DFT results

formula  space group  expt.  theory  result
Ti3Ni2Rh  P4/mmm  -  r2SCAN  site-resolved magnetic moment (Ni) 0.05 μB
rhombohedral Np3PaLi4S8  R-3m  -  r2SCAN  site-resolved magnetic moment (Pa) 1.06 μB; site-resolved magnetic moment (Np) 3.67 μB
monoclinic KYbC2O6  C2/c  -  r2SCAN  site-resolved magnetic moment (Yb) 0.91 μB
Ba3Ce2UN6  C2/m  -  r2SCAN  site-resolved magnetic moment (Ce) 0.14 μB; site-resolved magnetic moment (U) 0.71 μB
cubic InRhCoNb  F-43m  -  r2SCAN  site-resolved magnetic moment (Nb) 0.09 μB; site-resolved magnetic moment (Co) 1.72 μB; site-resolved magnetic moment (Rh) 0.26 μB
tetragonal Pd14FeNb  P4/mmm  -  r2SCAN  site-resolved magnetic moment (Nb) -0.12 μB; site-resolved magnetic moment (Fe) 3.59 μB
tetragonal NiC4N6  P42/mnm  NiC4N6 (Pnnm): ordered moment = 2.21 μB (for Ni, neutron powder diffraction)  r2SCAN  site-resolved magnetic moment (Ni) 1.66 μB
tetragonal SnMn7N2  P4/mmm  -  r2SCAN  site-resolved magnetic moment (N) -0.04 μB
Mo6Fe3NiN2  P21  -  r2SCAN  site-resolved magnetic moment (Ni) 0.29 μB
orthorhombic PuGeON  Pmmn  -  r2SCAN  site-resolved magnetic moment (Pu) 4.16 μB; site-resolved magnetic moment (O) -0.08 μB; site-resolved magnetic moment (N) -0.04 μB
orthorhombic CrSc2C3  Pbam  -  r2SCAN  site-resolved magnetic moment (Cr) 1.04 μB
CaIrF6  R-3  -  r2SCAN  site-resolved magnetic moment (Ir) 0.52 μB; site-resolved magnetic moment (F) 0.04 μB